Computed values

Within DFT-r2SCAN, GaBa (space group C2/m, no. 12) is found to have a lattice constant a of 7.712 Å, a b-axis lattice constant of 4.442 Å, a cell length c of 9.476 Å, a calculated density of 4.375 g/cm³, an average nearest-neighbor distance ⟨dNN⟩ of 3.027 Å and a mean nearest-neighbour (NN) distance of barium for a coordination number of 6 of 3.500 Å.
Within DFT-HSE06, Mg2SeTe (space group R3m) is found to have a lattice constant a of 4.385 Å and a cell length c of 21.55 Å.
Nb2NiS6 (space group C2/m, no. 12) was studied in r2SCAN+rVV10, where its lattice constant a equals 11.91 Å, its b-axis lattice constant equals 3.281 Å and its cell length c equals 9.877 Å.
As measured, BeH2 (Ibam) has a = 4.16, b = 9.082, c = 7.707 Å (diffraction, on the paper's own axes). body-centered orthorhombic beryllium dihydride was studied in DFT-HSE06, where its lattice constant a equals 4.117 Å, its b-axis lattice constant equals 8.925 Å and its cell length c equals 7.618 Å.
HgRbCsTe (space group F-43m, no. 216) was studied in DFT-HSE06, where its lattice constant a equals 8.899 Å, its calculated density equals 5.152 g/cm³ and its average nearest-neighbor distance ⟨dNN⟩ equals 3.853 Å.
Rb4SSe (space group P4/mmm) was studied in DFT-HSE06, where its lattice constant a equals 5.600 Å, its cell length c equals 7.934 Å, its calculated density equals 3.023 g/cm³, its average nearest-neighbor distance ⟨dNN⟩ equals 3.411 Å and its shortest nearest-neighbor distance equals 3.401 Å.
Cr3WNb4N4 (space group Amm2, no. 38) was studied in DFT-r2SCAN, where its lattice constant a equals 3.034 Å, its b-axis lattice constant equals 6.060 Å, its cell length c equals 14.95 Å, its calculated density equals 9.273 g/cm³, its average nearest-neighbor distance ⟨dNN⟩ equals 2.094 Å and its shortest N–X distance (X in the first shell) equals 2.029 Å.
ZrCa3Si2O9 (space group P21/c, no. 14) was studied in HSEsol, where its lattice constant a equals 7.323 Å, its b-axis lattice constant equals 10.111 Å, its cell length c equals 10.346 Å and its lattice angle β equals 91.11 deg.
Experimentally, WOCl2 (monoclinic) at ambient pressure has a density of 5.92 g/cm³. Within r2SCAN+rVV10, WOCl2 (space group C2/m) (at 1.5 GPa) is found to have a lattice constant a of 12.47 Å, a b-axis lattice constant of 3.779 Å, a cell length c of 6.398 Å, a calculated density of 6.192 g/cm³, an average nearest-neighbor distance ⟨dNN⟩ of 2.160 Å and a shortest W–X distance (X in the first shell) of 1.891 Å.
Y6FeIn2 (space group P-62m) was studied in DFT-r2SCAN, where its lattice constant a equals 8.609 Å and its cell length c equals 3.940 Å.
AlGaTa4C2 (space group P-6m2, no. 187) was studied in DFT-r2SCAN, where its lattice constant a equals 3.088 Å, its cell length c equals 13.77 Å, its calculated density equals 12.34 g/cm³ and its average nearest-neighbor distance ⟨dNN⟩ equals 2.339 Å.
Within DFT-r2SCAN, Zr2FeRh (space group P4/mmm) is found to have a lattice constant a of 3.236 Å, a cell length c of 6.501 Å, a calculated density of 8.320 g/cm³ and an average nearest-neighbor distance ⟨dNN⟩ of 2.791 Å.
Within DFT-r2SCAN, In_Al (site 2 of 2) in Al4Ga4PAs7 (space group R3, no. 146) (1 of 8 replaced) is found to have a lattice constant a of 9.851 Å, a cell length c of 12.04 Å, a doped-site bond distance d_avg, averaged over the 4 nearest neighbours of 2.641 Å and a relative variation of the volume per atom of 1.323 %.
InGaAl4N3P3 (space group Cm) was studied in DFT-r2SCAN, where its lattice constant a equals 18.54 Å, its b-axis lattice constant equals 3.554 Å, its cell length c equals 5.755 Å, its calculated density equals 3.744 g/cm³, its average nearest-neighbor distance ⟨dNN⟩ equals 2.047 Å and its β (conventional cell) equals 90.10 deg.
Ir substituting for Rh in RhAsS (space group Pca21) (1 in 8) was studied in DFT-r2SCAN, where its lattice constant a equals 5.809 Å, its b-axis lattice constant equals 5.818 Å, its cell length c equals 5.801 Å, its doped-site bond distance d_avg, averaged over the 6 nearest neighbours equals 2.427 Å and its relative variation of the volume per atom equals 0.043 %.
Mg5MnPt6 (space group Immm) was studied in DFT-r2SCAN, where its lattice constant a equals 4.188 Å, its b-axis lattice constant equals 7.010 Å, its cell length c equals 12.56 Å, its calculated density equals 12.13 g/cm³, its average nearest-neighbor distance ⟨dNN⟩ equals 2.719 Å and its shortest nearest-neighbor distance equals 2.712 Å.
As measured, InYBa2Se5 (Cmc21) has a = 4.252, b = 18.74, c = 13.271 Å (153 K, diffraction, on the paper's own axes). InYBa2Se5 (space group Cmc21, no. 36) was studied in r2SCAN+D4, where its lattice constant a equals 4.275 Å, its b-axis lattice constant equals 18.887 Å and its cell length c equals 13.373 Å.
Within DFT-r2SCAN, Mn5MgO8 (space group I-4m2, no. 119) (remark: not the ground state) is found to have a lattice constant a of 5.763 Å and a cell length c of 9.369 Å.
Within DFT-PBEsol, Mn_Co (next to 12 Co) in Co21B6Ge2 (space group Fm-3m, no. 225) (1 of 21 replaced) is found to have a lattice constant a of 10.28 Å, a doped-site bond distance d_avg, averaged over the 12 nearest neighbours of 2.444 Å and a relative variation of the volume per atom of -0.544 %.
Within DFT-PBEsol, PtCo3Fe (space group P21/m, no. 11) (biaxially strained by +0.75% in the (001) plane) is found to have a lattice constant a of 5.718 Å, a b-axis lattice constant of 3.624 Å, a cell length c of 5.668 Å, a calculated density of 12.09 g/cm³, an average nearest-neighbor distance ⟨dNN⟩ of 2.437 Å and a shortest Co–X distance (X in the first shell) of 2.406 Å.
Measurements on Cu2PbO2 (C2/c) find a = 8.223, b = 8.289, c = 6.015 Å (diffraction, on the paper's own axes). Cu2PbO2 (space group C2/c, no. 15) was studied in DFT-r2SCAN, where its lattice constant a equals 8.128 Å, its b-axis lattice constant equals 8.379 Å, its cell length c equals 6.025 Å and its lattice angle β equals 132.58 deg.
Within DFT-r2SCAN, Cd_Al in Al3RuSc2 (space group P63/mmc, no. 194) (5.56% Cd substitution) is found to have a lattice constant a of 5.283 Å, a cell length c of 8.575 Å, a doped-site bond distance d_avg, averaged over the 6 nearest neighbours of 2.707 Å and a relative variation of the volume per atom of 0.807 %.
Within DFT-r2SCAN, Sn2Pd4CaSr (space group P-6m2, no. 187) is found to have a lattice constant a of 4.592 Å and a cell length c of 9.784 Å.
W2V5Ti (space group I4/mmm, no. 139) was studied in DFT-r2SCAN, where its lattice constant a equals 6.117 Å, its cell length c equals 6.106 Å, its calculated density equals 9.744 g/cm³ and its average nearest-neighbor distance ⟨dNN⟩ equals 2.647 Å.